First-principles data

Calculations on YRhPdAu (Pmmm, orthorhombic) with DFT-r2SCAN yield a quadrupole coupling size (Pd) of 137 MHz and a highest NQR line (Pd) of 41.1 MHz. With DFT-HSE06, we obtain for Tl3TbEr2Te6 (C2/m, monoclinic) (remark: 4f levels left out) a theoretical band gap of 0.96 eV. Calculations on a (10-10) film of Mg5Cu (approximately 9 Å in thickness, {11-20}-oriented with respect to the parent hexagonal axes) with sX-LDA yield a theoretical band gap of 0.00 eV. Calculations on Cs8Au3Br4 (C2/m, monoclinic) with r2SCAN+rVV10 yield a bulk over shear modulus of 2.45, a longitudinal sound speed of 1.95 km/s, a transverse sound speed of 1.00 km/s, a mean sound speed of 1.12 km/s, a Debye temperature of 91 K and a minimum lattice thermal conductivity of 0.16 W/(m K). With r2SCAN+rVV10 with HSE06 band edges, we obtain for cubic Sc2O3(100)/orthorhombic ZrO2(100) a valence offset (film less substrate) of 0.34 eV and a conduction offset (film less substrate) of 0.53 eV. With DFT (LDA), we obtain for ZrAg4 (110) (I4/m, tetragonal) (thickness t = 13.9 Å) a density of states within about 0.2 eV of the Fermi level of 0.439 states/eV per atom. With r2SCAN+rVV10, we obtain for a film of orthorhombic Bi2TeO6(010) on cubic MgSe(100) a work of separation of 1.37 J/m², a shortest distance across of 2.00 Å and an interface dipole of 1.33 eV. With r2SCAN+rVV10, we obtain for a film of hexagonal Cr2AlC(0001) on cubic Cu(111) a work of separation of 4.17 J/m², a shortest distance across of 2.37 Å and a contact potential of -0.22 eV. Calculations on Fe6Ni5Pt (Cmmm) with DFT-r2SCAN yield a states at the Fermi level of 0.61 per eV per atom. With r2SCAN+SOC, we obtain for V2WSi6 (C222, orthorhombic) (under uniaxial strain of -2% in the [001] direction) a theoretical band gap of 0.00 eV. With r2SCAN with HSE06 band edges, we obtain for a Sc-site vacancy (VSc) in lithium scandium oxide (I41/amd, tetragonal) (at the defect's most favorable μ limit) (remark: further charges may be stable) a formation energy with Fermi level in mid gap of 0.88 eV. Calculations on Y4Si2O7S3 (I41/amd, tetragonal) with DFT-r2SCAN yield a formation energy of -3.17 eV/atom. With r2SCAN shifted to the HSE06 gap, we obtain for Rb2NaTlF6 (Fm-3m, cubic) an onset of direct absorption at 10 per μm of 6.54 eV, a direct absorption at 589 nm of 0.00 per μm and an efficiency of an ideal solar cell 0.5 μm thick by direct absorption of 0.0 %. As measured, C2H2O4·2H2O (P21/c) has a volume of 8.83 Å³/atom (100 K, diffraction). With r2SCAN+rVV10, we obtain for C2H2O4·2H2O (P21/c, monoclinic) a volume of 8.2 Å³/atom. With DFT-r2SCAN, we obtain for FeCoNi2 (P4/mmm, tetragonal) an elastic constant (C11) of 255 GPa, an elastic constant (C12) of 214 GPa, an elastic constant (C13) of 157 GPa, an elastic constant (C33) of 323 GPa, an elastic constant (C44) of 138 GPa and an elastic constant (C66) of 190 GPa. Calculations on a (11-20) film of MgLa2HfO6 (about 11 Å thick, with sulfur in place of the outermost oxygen) with HSEsol+SOC yield an ionization energy of 7.73 eV. With DFT-r2SCAN, we obtain for La5Cu2 (C2/c) a states at the Fermi level per eV per atom of its element (La 5d) of 1.06, a states at the Fermi level per eV per atom of its element (La 4f) of 0.11 and a states at the Fermi level per eV per atom of its element (Cu 3d) of 0.090. Calculations on La5Rh3 (I-4, tetragonal) with DFT-r2SCAN yield a theoretical band gap of 0.00 eV. Calculations on Y2Cu5Ga5 (Pmmm, orthorhombic) with DFT-r2SCAN yield a unscreened plasma energy of free electrons of 4.75 eV, a least unscreened plasma energy over polarisations of 4.50 eV, a lowest plasmon of 14.43 eV, a plasmonic quality −ε1/ε2 at 633 nm of 0.20, a sunlight absorbed by an opaque piece of 40 % and a daylight through a 10 nm film of 25 %. With r2SCAN+rVV10 with HSE06 band edges, we obtain for In on Zn's site in ZnBr2 (I41/acd) a unpaired electrons (charge +1) of 0.00, a unpaired electrons (charge 0) of 1 and a unpaired electrons (charge -1) of 0.00. Calculations on Ag3PuBr2F6 (C2/m, monoclinic) with DFT-r2SCAN yield a sizes of spin moments (with spin-orbit coupling, Pu) of 2.67 μB. With r2SCAN+SOC, we obtain for a Ga dopant on an Au site (GaAu) in Ba2AuZn3 (Fmmm, orthorhombic) (1/4 substitution) a density of states within about 0.4 eV of the Fermi level of 0.675 states/eV per atom. Calculations on NbMoRh6 (P4/mmm, tetragonal) with DFT-r2SCAN yield a permittivity at 633 nm (ε1) of 2.8 and a permittivity at 633 nm (ε2) of 55. With DFT-r2SCAN, we obtain for SrAg3Al3 (P21/m, monoclinic) a mean Bader charge (Sr) of 1.36 e, a mean Bader charge (Ag) of -0.98 e and a mean Bader charge (Al) of 0.53 e.